Calculated properties

r2SCAN meta-GGA predicts that yttrium gallium aluminum germanide (Y3Ga3AlGe2) in P-62m, #189 (remark: metallic, and in good metals electrons carry most of the heat) has a Pugh's ductility index (B/G) of 3.29, a longitudinal sound velocity vL of 4.27 km s⁻¹, a shear wave velocity of 1.99 km s⁻¹, a mean sound speed of 2.24 km s⁻¹, a Debye temperature of 244 K and a lower limit of lattice thermal conductivity of 0.62 W/(m K). B1WC gives SrFeBi2O6 in R3 (+3% uniaxial strain along [0001]) a net spin moment of 0.40 μB/atom. HSE06 hybrid DFT predicts that La2TiNbO3N3 in Pm, #6 has a formation energy from the elements of -2.40 eV atom⁻¹. r2SCAN meta-GGA gives the (110) face of Ca-In-Sn compound CaIn4Sn4 in I4/mmm, #139 a surface energy per unit area of 0.35 J m⁻². HSE06 hybrid DFT gives potassium neodymium protactinium sulfide (K3Nd3PaS8) in R-3m, #166 (remark: 4f levels left out) a calculated band gap Eg of 1.66 eV. r2SCAN meta-GGA gives ScZrN2 in P4/mmm (spin-orbit: if heavy) a line resistivity at 8 nm linewidth and 300 K (square cross-section, r2SCAN with any spin-orbit coupling correction) of 19.8 uOhm cm. r2SCAN meta-GGA predicts that the (111) face of barium bismuth oxide (BaBi2O6) in Fddd, #70 (top layer O, then O, Ba and O) has a direction-averaged surface stress (tensile positive) of -0.3 N/m. r2SCAN meta-GGA gives In(SH)S in Pmn2_1, #31 a magnitude of the H quadrupole coupling constant of 0.108 MHz and a highest zero-field quadrupole resonance frequency of the H nuclei of 0.082 MHz. Experimentally, Ca2RuO4 (Pbca) has a thermal conductivity of 5.1 W/(m K) (single crystal, in the basal plane, 295 K) and a thermal conductivity of 1.8 W/(m K) (single crystal, along c, 295 K, time-domain thermoreflectance). r2SCAN meta-GGA gives Ca2RuO4 in Pbca (at 300 K) a phonon thermal conductivity along the a axis of 6.8 W/(m K), a κ_lat (b axis) of 6.5 W/(m K) and a lattice thermal conductivity along the c axis of 6.8 W/(m K). r2SCAN meta-GGA gives Ti2NbV in F-43m a Ti–Nb nearest-neighbor distance of 2.81 Å, a shortest Ti–Ti distance of 2.81 Å and a Ti–V nearest-neighbor distance of 2.81 Å. r2SCAN meta-GGA gives indium gallium aluminum phosphide (InGa2AlP4) in P-42m, #111 (remark: without LO-TO splitting) a top zone-centre optical mode of 422 cm⁻¹. HSE06 hybrid DFT gives Zn substituting for Mg (next to 2 Ag, 8 Mg and 2 Y) in Mg4YAg in Pmma (1 in 16) a DOS within ~0.4 eV of EF of 0.391 states/eV per atom. r2SCAN meta-GGA gives the Ti-Co-Ga compound Ti5Co4Ga in P4/mmm, #123 a DOS at the Fermi level of 0.47 per eV per atom. r2SCAN meta-GGA gives Ag5Au4Sb in P-1 a resistivity × MFP, worst axis of 17.9 ×10⁻¹⁶ Ω m². r²SCAN+D3(BJ)-ATM predicts that the (110) face of strontium copper germanide (SrCu3Ge2) in C2/m, #12 (11.6 Å thick film) has a DOS within ~0.2 eV of EF of 0.442 states/eV per atom. r2SCAN meta-GGA predicts that the Sc-Ag-Ga compound Sc3AgGa3 in C2/m, #12 has a net spin moment of 0.03 μB/atom. r²SCAN+D3(BJ) predicts that strontium diiodide in R-3m, #166 (remark: without LO-TO splitting) has a top zone-centre optical mode of 135 cm⁻¹. r²SCAN+rVV10 predicts that C11H16Cl2N2OPdS in P-1, #2 has an electron density-of-states effective mass of 11 m_e, a 300 K effective density of conduction-band states NC of 9.6e+20 cm^-3, an energy separation to the next conduction band of 0.06 eV, a hole effective mass mp* of 17 m_e, a hole density-of-states effective mass of 9.5 m_e and a VB effective density of states at 300 K of 7.4e+20 cm^-3. r2SCAN meta-GGA gives the (001) face of palladium(II) diphosphate in C2/c, #15 (top layer a half-occupied layer of Pd, then 2 O, from the bulk band edges) a surface electron affinity χ of 5.99 eV. r2SCAN meta-GGA predicts that Ca2PtO4 in Cmmm has a root-mean-square displacement of Ca along one axis at 0 K of 0.047 Å, a root-mean-square displacement of Pt along one axis at 0 K of 0.026 Å and a root-mean-square displacement of O along one axis at 0 K of 0.053 Å. r²SCAN+rVV10 predicts that tantalum vanadium telluride (TaV3Te8) in P-6m2, #187 has a saturation magnetisation μ_0M_s of 0.066 T and a spin polarization ratio at the Fermi level of 10 %. r2SCAN meta-GGA gives Li6S2Se in I4/mmm (-1.5% biaxial strain in the (001) plane) an εs of 7.1. r2SCAN meta-GGA predicts that Ca2Zn4Ga3Al in P-4m2 has a calcium electric field gradient (Vzz) of 1.22 ×10²¹ V/m², a quadrupole asymmetry parameter for calcium of 0.26, a magnitude of the Ca quadrupole coupling constant of 1.20 MHz, a highest zero-field quadrupole resonance frequency of the Ca nuclei of 0.256 MHz, an aluminum electric field gradient (Vzz) of -1.69 ×10²¹ V/m² and a quadrupole asymmetry parameter for aluminum of 0.00. r2SCAN meta-GGA predicts that MnAl2 in P4/mmm (on the lattice of MnGa2) has a C12 of -18.32 GPa, a C13 of 27.20 GPa, a C44 of 66.16 GPa, a largest on-site spin moment of 2.248 Bohr magnetons, a Hill-averaged Poisson ratio of 0.184 and a longitudinal sound speed in the polycrystalline material of 7.051 km s⁻¹.